Calculations on SrZn2F6 [P-31m] (+1% uniaxial strain along [1-100]) with HSE06 hybrid DFT yield a theoretical minimum direct band gap of 7.336 eV.
With r2SCAN meta-GGA, we obtain for NbVCrFe [F-43m] a Curie temp. of 1290 K, a magnetic ordering temperature in the mean-field approximation of 1860 K, a Weiss temperature θW of -1960 K and an energy width of the spin-wave spectrum of 816 meV.
With DFT (PBEsol), we obtain for LaAlTeSe [Pm] a formation energy of -1.20 eV atom⁻¹.
With r²SCAN+rVV10, we obtain for C12H14N4O5 [P-1] a volume of 9.1 Å³ per atom. Experiment gives it a volume of 9.66 Å³/atom (150 K, diffraction).